Simulation summary

Within r2SCAN+U, FeScW$_{2}$O$_{8}$ (P$\bar{1}$, #2) is found to have a density of 7.17 g/cm³.
Within r2SCAN with HSE06 band edges, a Ca vacancy (VCa) in CaSe$_{2}$O$_{5}$ (calcium diselenite) (Pbca, #61) (optimal growth conditions for forming the defect) is found to have a formation energy with Fermi level at valence band top (charge +2) of 2.32 eV, a formation energy with Fermi level at valence band top (charge 0) of 3.62 eV, a formation energy with Fermi level at valence band top (charge -1) of 4.47 eV and a formation energy with Fermi level at valence band top (charge -2) of 6.32 eV.
CsNaSe (P4/nmm, #129) was studied in r2SCAN+rVV10, where its energy above hull equals 0.0 meV/atom, its cohesive energy equals 2.88 eV/atom and its density equals 3.96 g/cm³.
Within r2SCAN+rVV10, C$_{16}$H$_{12}$Cl$_{3}$FeN$_{2}$O$_{2}$ (P$\bar{1}$, #2) is found to have a mean Bader charge (N) of -1.31 e, a mean Bader charge (H) of 0.07 e, a mean Bader charge (Fe) of 1.77 e, a mean Bader charge (C) of 0.22 e, a mean Bader charge (O) of -1.23 e and a mean Bader charge (Cl) of -0.39 e.
Within r2SCAN+rVV10 shifted to the HSE06 gap, CsRb$_{2}$Ag$_{3}$Sb$_{2}$ (R$\bar{3}$m, #166) is found to have a refractive index at long wavelengths of 2.77, an electronic permittivity of 7.68, a refractive index at 589 nm of 3.58, a birefringence at long wavelengths of 0.080, a birefringence at 589 nm of 0.096 and an onset of direct absorption at 1 per μm of 1.86 eV.
LiMg$_{8}$Mn$_{2}$ScV$_{3}$O$_{15}$ (Cm, #8) was studied in r2SCAN+U, where its largest atomic moment equals 4.14 μB and its lead of parallel spins over the best other order equals -130 meV per magnetic atom.
Within r2SCAN+rVV10, C$_{10}$H$_{18}$N$_{2}$O$_{8}$Zn (P2$_{1}$/c, #14) is found to have a mean Bader charge (N) of -1.31 e, a mean Bader charge (H) of 0.20 e, a mean Bader charge (Zn) of 1.45 e, a mean Bader charge (C) of 0.77 e and a mean Bader charge (O) of -1.26 e.
Within DFT (r2SCAN), BaScAsH2 (Cmcm) is found to have a hole mass (along c) of 0.048 m_e, a hole mass (along a) of 0.29 m_e and a hole mass (along b) of 10 m_e.
Within DFT (r2SCAN), Ba$_{2}$Au$_{3}$Zn$_{6}$ (P$\bar{6}$2m, #189) is found to have a unscreened plasma energy of free electrons of 4.24 eV, a least unscreened plasma energy over polarisations of 3.79 eV, a lowest plasmon of 9.50 eV, a plasmonic quality −ε1/ε2 at 633 nm of 0.73, a sunlight absorbed by an opaque piece of 29 % and a daylight through a 10 nm film of 27 %.
Within r2SCAN+rVV10, Hg$_{3}$PaS$_{2}$Cl$_{6}$ (C2/m, #12) is found to have a site moments (Pa) of 0.83 μB.
Within HSE06, on the structure from r2SCAN, Sr$_{5}$Nb$_{3}$O$_{13}$ (P6$_{3}$/m, #176) is found to have an electronic permittivity of 3.03.
Within r2SCAN+U+rVV10, Na2VCl5 (C2/m) is found to have a quadrupole coupling size (V) of 4.11 MHz and a highest NQR line (V) of 0.866 MHz.
CsSn (P-43n) was studied in DFT (r2SCAN), where its energy above hull equals 0.0 meV/atom, its cohesive energy equals 2.39 eV/atom, its density equals 4.22 g/cm³ and its formation energy with spin-orbit coupling equals -0.420 eV/atom.
D022 VPt$_{3}$ was studied in DFT (r2SCAN), where its largest atomic moment equals 1.37 μB, its magnetisation equals 0.00 T, its size of the spin polarisation at Fermi level equals 0.00 % and its lead of parallel spins over the best other order equals -21.1 meV per magnetic atom. Measurements on VPt3 (I4/mmm) find a saturation moment per atom of 0.025 μB (4.2 K, high-field magnetization to 150 kOe). Measurements on VPt3 (phase not stated) find an ordered moment of 1 μB (for V, 1.7 K, atomically ordered).
Within DFT (r2SCAN), Ag$_{2}$F$_{5}$ (C2/c, #15) is found to have a permittivity at 633 nm (ε1) of -0.79 and a permittivity at 633 nm (ε2) of 4.0.
PuRuGaH$_{2}$ (Cmcm, #63) was studied in DFT (r2SCAN), where its plasma frequency equals 3.13 eV, its rms Fermi velocity equals 3.06 ×10⁵ m/s, its resistivity times mean free path equals 18.7 ×10⁻¹⁶ Ω m², its lowest plasma frequency equals 0.97 eV, its highest plasma frequency equals 4.80 eV and its resistivity times mean free path along best axis equals 8.74 ×10⁻¹⁶ Ω m².
KCoMoS3 (P21/m) was studied in DFT (r2SCAN), where its formation energy equals -0.90 eV/atom.
Na$_{2}$MnRh$_{2}$Se$_{6}$ (C2/m, #12) was studied in DFT (r2SCAN), where its Curie Weiss temperature equals -6.3 K.
ZnMn$_{2}$F$_{6}$ (Pnnm, #58) was studied in r2SCAN+U, where its shear modulus equals 20.6 GPa, its Young's modulus equals 55.2 GPa, its Poisson ratio equals 0.34, its density equals 4.00 g/cm³, its hydrostatic bulk modulus equals 47.3 GPa and its universal anisotropy index equals 1.9.
Within hybrid DFT (HSE06), CsCu (Pm$\bar{3}$m, #221) (lattice fixed to that of CsAu) is found to have a calculated band gap of 0.00 eV.
C$_{16}$H$_{6}$S$_{6}$ (C2/c, #15) (at 1.5 GPa) was studied in r2SCAN+D4, where its calculated smallest direct gap equals 1.748 eV.
Within DFT (r2SCAN), Sr2CaIr (Pnma) is found to have a colour CIELAB (L*) of 75, a colour CIELAB (a*) of 0.00, a colour CIELAB (b*) of 2 and a colour CIELAB (C*) of 2.
Ba6Au3Br2 (C2/m) was studied in DFT (r2SCAN), where its states at the Fermi level equals 0.56 per eV per atom.
Within DFT (r2SCAN), CuAl$_{2}$ (copper dialuminide) (I4/mmm, #139) is found to have a mean Bader charge (Cu) of -1.12 e and a mean Bader charge (Al) of 0.56 e.